Calculated properties

- ZrSiTe (space group #129): r²SCAN+rVV10 G 43.3 GPa, modulus of elasticity in tension 102 GPa, Poisson's ratio ν 0.18, D_calc 6.12 g/cc, bulk modulus −V(∂P/∂V) 36.0 GPa, universal anisotropy index A^U 3.6 [measured: density 6.309 g/cm³ (tetragonal, X-ray density from lattice parameters), bulk modulus 40.9 GPa (single crystal, high-pressure single-crystal X-ray diffraction)]
- BaFe3(PO4)3 (space group #74): r²SCAN+U G 54.8 GPa, modulus of elasticity in tension 142 GPa, Poisson's ratio ν 0.29, D_calc 4.12 g/cc, bulk modulus −V(∂P/∂V) 114 GPa, universal anisotropy index A^U 0.18
- W2FeB2 (space group #127): DFT (r2SCAN) G 199 GPa, modulus of elasticity in tension 493 GPa
- MgMnV5O12 (space group #1): r²SCAN+U G 41.1 GPa, modulus of elasticity in tension 107 GPa, Poisson's ratio ν 0.30, D_calc 3.73 g/cc, bulk modulus −V(∂P/∂V) 82.6 GPa, universal anisotropy index A^U 1.0